Computed values

Formula; Symmetry; System; Method; Remark; ΔE_f [eV atom⁻¹]; experimental value
orthorhombic GdYPt; #62; -; r2SCAN+rVV10; -; -0.94; -
trigonal HgCrAsO6; #149; -; r2SCAN+U; -; -1.29; -
rhombohedral LiSnS2; #166; -; r2SCAN+rVV10; -; -0.84; -
tetragonal HgHF; #129; -; DFT (r2SCAN); -; -0.40; -
SrLa3Ru; Pm-3m; -; DFT (r2SCAN); -; -0.15; -
triclinic RbGdP2S6; #2; -; r2SCAN+rVV10; -; -1.14; -
tetragonal CrFe2Ir9; #123; -; DFT (r2SCAN); -; -0.14; -
tetragonal Zr8CuRuRh2; #139; -; SOGGA11; -; -0.43; -
tetragonal CmIn; #123; -; DFT (r2SCAN); -; -0.52; -
rhombohedral Te3Se4; #166; -; r2SCAN+rVV10; -; 0.12; -
monoclinic CaHf4O9; #12; -; DFT (r2SCAN); -; -3.63; -
beta-BiAsO4; -; -; r2SCAN+rVV10; -; -1.55; BiAsO4 (phase not stated): formation enthalpy -795.21 kJ/mol (298.15 K)
tetragonal Cu3Sn; #139; -; DFT (LDA); doubtful: it includes the strain energy of another functional's geometry; 0.03; Cu3Sn (ε): formation enthalpy -33 kJ/mol (298 K)
monoclinic LiHoMgWN4; #7; -; DFT (r2SCAN); -; -1.20; -
hexagonal Zr4AlC2Se; #187; -; DFT (r2SCAN); -; -1.06; -
tetragonal YHfZn4; #123; -; r2SCAN+SOC; -; -0.18; -
triclinic (S2)(AsCl3); #2; -; rev-vdW-DF2; -; -0.47; -
orthorhombic CuZn3; #63; -; DFT (r2SCAN); -; -0.07; CuZn3 (phase not stated): formation enthalpy -0.0781 eV/atom (298 K)
cubic NaMg6InS8; #225; -; DFT (r2SCAN); -; -1.51; -
Tl2ThSnS4; P2/m; -; vdW-DF-cx; doubtful: it includes the strain energy of another functional's geometry; -1.08; -
Tl23Cu8MoBr48; P1; -; r2SCAN+U+rVV10; -; -0.72; -
orthorhombic Sc4N2Te3; #62; -; DFT (r2SCAN); -; -1.67; -
monoclinic KSb; #14; -; r2SCAN+D4; -; -0.55; formation enthalpy -83 kJ/mol (298 K, thermochemical tables)
Y6SbP3S2; C2/m; -; DFT (r2SCAN); -; -1.95; -
LaRuSi2; P21/m; -; rev-vdW-DF2; doubtful: it includes the strain energy of another functional's geometry; -0.76; -
orthorhombic YPt2Cu3; #44; -; DFT (r2SCAN); -; -0.59; -
tetragonal V8Os; #139; -; DFT (r2SCAN); -; -0.19; -
orthorhombic CrSi2; #70; -; DFT (r2SCAN); -; -0.20; CrSi2 (hexagonal, P6222): formation enthalpy -100.5 kJ/mol (298 K)
tetragonal FeCd3Se4; #111; -; hybrid DFT (HSE06); -; -0.74; -
tetragonal Hf2Te; #129; -; r2SCAN+rVV10; -; -0.58; -
tetragonal Rb2MgH4; #139; -; hybrid DFT (HSE06); -; -0.26; -
Ba0.938Ru0.062O; Fm-3m; random alloy; DFT (r2SCAN); -; -2.56; -